Computed values

compound & space group & case & method & remark & result & measured \\
\hline
Sc$_4$BiSb$_3$ & Pm$\bar{3}$m & - & PBEsol & doubtful: the k-mesh, or the interpolation on it, may be too coarse & mean linear expansion coefficient α at 300 K 11.29 ×10⁻⁶ K⁻¹; thermodynamic Grüneisen parameter γ$_{th}$ at 300 K 1.495 & - \\
Y$_4$BiAs$_3$ & Pm$\bar{3}$m & - & PBEsol & doubtful: the k-mesh, or the interpolation on it, may be too coarse & mean linear expansion coefficient α at 300 K 10.75 ×10⁻⁶ K⁻¹; thermodynamic Grüneisen parameter γ$_{th}$ at 300 K 1.554 & - \\
B1 rubidium chloride & - & 2 GPa & PBE & doubtful & mean linear expansion coefficient α at 300 K 23.28 ×10⁻⁶ K⁻¹; thermodynamic Grüneisen parameter γ$_{th}$ at 300 K 1.381 & RbCl (Fm-3m) at ambient pressure: linear thermal expansion coefficient = 36.1 10⁻⁶/K (300 K); RbCl (rocksalt, Fm-3m) at ambient pressure: Grüneisen parameter = 0 (low-temperature limit) \\
rock-salt BaO & Fm-3m & at 6 GPa & PBEsol & doubtful & mean linear expansion coefficient α at 300 K 7.136 ×10⁻⁶ K⁻¹; thermodynamic Grüneisen parameter γ$_{th}$ at 300 K 1.124 & BaO (Fm-3m) at ambient pressure: Grüneisen parameter = 1.56; BaO (NaCl type, Fm-3m): linear thermal expansion coefficient = 12.8 10⁻⁶/K (mean coefficient on heating, labelled alpha-1000) \\
PdCdF$_6$ & R$\bar{3}$ & - & PBEsol & doubtful & mean linear expansion coefficient α at 300 K 16.32 ×10⁻⁶ K⁻¹ & - \\
zinc-blende SiGe & F$\bar{4}$3m & - & PBE & doubtful & mean linear expansion coefficient α at 300 K 4.973 ×10⁻⁶ K⁻¹ & - \\
NaCl-type rubidium iodide & - & 2 GPa & PBEsol & doubtful & mean linear expansion coefficient α at 300 K 20.56 ×10⁻⁶ K⁻¹; thermodynamic Grüneisen parameter γ$_{th}$ at 300 K 1.327 & RbI (Fm-3m) at ambient pressure: linear thermal expansion coefficient = 42 10⁻⁶/K (300 K), Grüneisen parameter = 1.41 (298.15 K, thermodynamic) \\